DFT results

C6H4Ag2N8 (space group Pna21, orthorhombic), O at the N position, crystallographic site 4a located at 0.15, 0.28, 0.47 by r2SCAN+rVV10 with HSE06 band edges → (+1/0) donor level above the valence band 0.87 eV, donor ionization energy (+1/0) 1.97 eV, acceptor ionization energy (0/-1) 1.84 eV, (0/-1) acceptor level below the conduction band 1.01 eV
Co2AgAl (space group Fmmm, orthorhombic) by DFT-r2SCAN → total magnetic moment per atom 0.79 μB per atom
La2Pt3ZnGe4 (space group P-4m2) by DFT-r2SCAN → formation energy -0.95 eV atom⁻¹
BaO (space group P42/mnm, tetragonal) by DFT-r2SCAN (remark: without LO-TO splitting) → top zone-centre optical mode 383 1/cm [experiment: BaO (Fm-3m): highest zone-centre phonon = 146 cm⁻¹ (infrared TO mode)]
WO3 (space group P-421m, tetragonal), biaxial ε_∥ = -0.75%, (100) plane by DFT-HSE06 (remark: without LO-TO splitting) → top zone-centre optical mode 1081 1/cm
Zn2TeSe (space group R3m, rhombohedral), small electron polaron by r2SCAN+rVV10 (remark: no self-trapped carrier was found) → E_trap 0.00 eV
zinc-blende ZnSe (space group F-43m), Li on Zn's site next to N on Se's site by DFT-HSE06 (remark: shallow levels aren't counted) → minimum stable defect charge q -2 e
1L-WSi2N4/1L-W0.25Mo0.75Te2 by r2SCAN+rVV10 with HSE06 band edges (remark: this method failed a lab check: barrier for holes) → valence band offset ΔE_v (positive if lower in WSi2N4) 0.753 eV
TiGeO3 (space group R-3, rhombohedral) by MPB, on r2SCAN with the gap of HSE06 → minimum waveguide pitch (two guides, λ = 633 nm) 762 nm
Al0.75Ga0.25N/AlN on AlN(0001) by HSE06+SOC (remark: this method failed a lab check: barrier for holes) → valence band offset ΔE_v (positive if lower in AlN) 0.135 eV
LiAg2US4 (space group P2/m, monoclinic) by DFT-HSE06 → computed E_g^dir 1.13 eV
MnFeIr2 (space group P4/mmm, tetragonal) by DFT-r2SCAN → unscreened Drude plasma energy 4.49 eV, minimum principal-axis bare plasma energy ħω_p,min 3.91 eV, solar absorptance at zero transmittance 36 %, visible light transmission (VLT) through a 10 nm film 7 %, width of the energy range where the principal components of Re ε differ in sign 0.00 eV, mean ε2 over 800–2500 nm (interband only, no Drude term) 38
Ti5Mn4Cu (space group P4/mmm, tetragonal) by SOGGA → density of states within about 0.2 eV of the Fermi energy 1.052 states/eV per atom
C6H7NS3 (space group P21/m) by HSE06+D3 → mass density 1.489 g/cm^3, ⟨d_NN⟩ 1.255 Å, lattice parameter a 6.451 Å, cell length b 6.987 Å, cell length c 9.378 Å, cell angle beta (conventional cell) 92.90 degrees
AgInS0.5Te1.5 (space group I-42d, tetragonal), random substitutional alloy by r2SCAN+rVV10 → mean nearest-neighbor Ag–Te bond distance 2.78 Å, mean nearest-neighbor Ag–S bond distance 2.55 Å, mean nearest-neighbor In–Te bond distance 2.79 Å, mean nearest-neighbor In–S bond distance 2.52 Å
Ca3Au8Sn (space group R3m) by DFT-r2SCAN → average net Bader charge per Ca atom 1.44 e, average net Bader charge per Au atom -0.55 e, average net Bader charge per Sn atom 0.05 e
Ag2HgMnCl6 (space group R3, rhombohedral) by r2SCAN+U+rVV10 → effective mass of holes in the a–b plane 3.1 m0, effective mass of holes in the c direction 13 m0
Y2Be2GeO7 (space group P-421m), holes by r2SCAN+SOC (remark: The holes are so heavy that they may hop rather than move in bands, which the calculation assumes) → thermopower S with 1e+18 carriers/cm³ at 900 K 878 μV/K, thermopower S with 1e+19 carriers/cm³ at 900 K 680 μV/K, thermopower S with 1e+20 carriers/cm³ at 900 K 481 μV/K, thermopower S with 1e+21 carriers/cm³ at 900 K 283 μV/K
SiOF2 (space group Pbcm, orthorhombic) by DFT-HSE06 → high-frequency dielectric constant 1.95, index of refraction 1.40, n_max − n_min 0.057, reflectance in the transparent region below the gap 0.027, electronic dipole polarizability 2.98 Å³ per formula unit
NiPt3Al (space group Cmcm) by DFT-r2SCAN → density of states at the Fermi energy 0.56 per eV per atom
CdCrO4 (space group C2/m, monoclinic) by r2SCAN shifted to the HSE06 gap → index of refraction at 31° to the a-axis for a wavelength of 589 nm 2.14, refractive index along the b axis at 589 nm 2.18, refractive index at 43° from [001] at a wavelength of 589 nm 2.20
Al2CO (space group R-3m) by r2SCAN shifted to the HSE06 gap → computed energy difference ΔE (absorption onset minus band gap) 2.22 eV, lowest photon energy with direct absorption coefficient α_dir ≥ 10 μm⁻¹ 4.59 eV, α at 589 nm (direct transitions only) 0.29 per μm, ideal solar cell efficiency η (thickness L = 0.5 μm, direct absorption) 6.3 %
Ca2VMoN4(11-22) surface (space group P63/mmc, hexagonal) by DFT-r2SCAN → E_vac − E_F 2.40 eV
La4SbP3 (space group Pmmm), 121Sb Mössbauer spectrum by r2SCAN+rVV10 → Sb Mössbauer shift δ (w.r.t. InSb) 0.88 mm/s, eQV_zz(Sb) 1.19 mm/s, EFG tensor eigenvalue V_zz for Sb -2.72 ×10²¹ V/m², asymmetry parameter of the electric field gradient at Sb 0.82
In4AsPSb2 (space group I-4, tetragonal) by DFT-r2SCAN → lattice parameter a 6.285 Å, cell length c 12.51 Å, mass density 5.436 g/cm^3, ⟨d_NN⟩ 2.652 Å, minimum distance from P to its nearest neighbors 2.583 Å, longest P bond length in the first coordination shell 2.583 Å
Na4GeO4 (space group P-1, triclinic), N at the O position, 2i site, fractional coordinates 0.35, 0.85, 0.93, growth regime where this defect forms most readily by r2SCAN with HSE06 band edges → formation energy in the 0 charge state with the Fermi level at the valence band maximum 1.83 eV, formation energy in the -1 charge state with the Fermi level at the valence band maximum 5.00 eV
YSc3(BO3)4 (space group P-1, triclinic), conduction electrons by HSE06+SOC → peak τ-scaled power factor σS²/τ at room temperature 11 ×10¹⁰ W/(m K² s), peak τ-scaled power factor σS²/τ at 600 K 25 ×10¹⁰ W/(m K² s), peak τ-scaled power factor σS²/τ at 900 K 31 ×10¹⁰ W/(m K² s)
K2YNpSe4 (space group P2/m, monoclinic), Mössbauer signal from 237Np nuclei by r2SCAN+rVV10 → Np Mössbauer shift δ (w.r.t. NpAl2) 23 mm/s
GaSb/In0.625Ga0.375As0.625Sb0.375 on GaSb(001) by HSE06+SOC → conduction band offset ΔE_c (positive if lower in GaSb) -0.641 eV, valence band offset ΔE_v (positive if lower in In0.625Ga0.375As0.625Sb0.375) 0.277 eV, computed band gap E_g of GaSb 0.589 eV, computed band gap E_g of In0.625Ga0.375As0.625Sb0.375 0.225 eV
V2MnFe (space group P4/mmm, tetragonal) by DFT-r2SCAN (remark: metallic, and in good metals electrons carry most of the heat) → ratio of bulk modulus to shear modulus 1.16, speed of longitudinal sound waves 5.99 km s⁻¹, sound velocity v_T (shear mode) 3.80 km s⁻¹, mean acoustic wave velocity 4.18 km s⁻¹, characteristic Debye temperature Θ 525 K, minimum lattice thermal conductivity 1.3 W/m·K
zinc silicon nitride (010) (Pna21)/tantalum(V) nitride (110) (Cmcm) interface by r2SCAN+rVV10 → work of separation W_sep 1.91 J/m^2, minimum atom–atom distance between film and substrate 1.73 Å, interface dipole potential step ΔV 0.311 eV
Sr2GeO4 (space group I4/mmm, tetragonal) by r2SCAN+rVV10 → volume 12.9 Å³ per atom